r²SCAN+rVV10 run on PtSnS₃ in No. 62 finished: ρλ along the worst axis = 398 ×10⁻¹⁶ Ω m²
r²SCAN+rVV10 run on Ca₃MgSe₄ in No. 123 finished: effective hole mass parallel to the ab plane = 0.76 m₀, effective mass of holes in the c direction = 0.93 m₀
BLYP run on MnCo2Ge in Fm-3m, +1.6% biaxial strain in the (001) plane finished: average DOS within approximately ±0.2 eV of the Fermi level = 0.378 states/eV per atom, average v_F = 4.654 10⁵ m/s, spin polarisation near the Fermi level = 76.71 %, largest on-site spin moment = 3.058 μB, E_strain = 3.774 meV/atom, ⟨σ_∥⟩ (tension positive) = 2.990 GPa; vs experimental value: unstrained MnCo2Ge (Fm-3m): ordered moment 3.25 μB (for Mn, XMCD)
r²SCANh run on KCdAs in No. 129 finished: computed bandgap = 1.08 eV
r2SCAN run on CaVMnP2 in I-4m2 finished: nearest-neighbour bond length d(Mn–P) = 2.39 Å, nearest-neighbour bond length d(V–P) = 2.39 Å, nearest-neighbour bond length d(Ca–P) = 3.14 Å
r²SCAN with HSE06 band edges run on Li₄UO₅ in No. 87, point defect Nb_U finished: ZPL of the conduction-band-to-defect transition (initial charge state 0) = 2.88 eV, d_FC (electron capture, initial charge state 0) = 1.29 eV, mean phonon energy E_ph for capture of an electron by the 0 charge state = 58 meV, lower bound to the Huang-Rhys S factor for electron capture at a centre in charge state 0 = 22.4, classical electron capture barrier for charge state 0 = 0.49 eV, free-to-bound emission peak (radiative electron capture, initial q = 0) = 1.59 eV
HSE06 + SOC run on AgP₂ in No. 14 finished: σ/τ (undoped, 600 K) = 3e-05 ×10¹⁸ per Ω m s, σ/τ (undoped, 900 K) = 0.0033 ×10¹⁸ per Ω m s
vdW-DF3-opt2 run on Mg₂Ni₃Si in No. 166, point defect Nᵢ⁰, simulation box of 24 atoms finished: average DOS within approximately ±0.4 eV of the Fermi level = 0.454 states/eV per atom
r2SCAN run on Co₃Ni in No. 59 finished: heat of formation = -0.01 eV/atom
r²SCAN+rVV10 run on C₁₀H₁₂N₂O₁₁S₂U in No. 2 finished: energy above hull (E_hull) = 155 meV/atom, cohesive energy per atom = 5.01 eV/atom, density = 2.67 g/cm³, E_form (SOC) = -0.846 eV/atom
r²SCAN+rVV10 run on C₁₀H₈F₃NO in No. 2 finished: nearest-neighbour bond length d(C–H) = 1.08 Å, nearest-neighbour bond length d(C–O) = 1.22 Å, nearest-neighbour bond length d(C–F) = 1.33 Å, nearest-neighbour bond length d(C–N) = 1.34 Å, closest C–C contact distance = 1.38 Å
r²SCAN+rVV10 run on NbS in P4/nmm, (111) surface finished: surface energy = 0.78 J m-2